Experimental results

BaSnO3 (cubic perovskite, Pm-3m, Z = 1) was studied experimentally, and its unit cell volume equals 70 Å³.
Sc2TiIr5B2 (P4/mbm, Z = 2, X-ray diffraction) was studied experimentally, and its unit cell volume equals 270 Å³.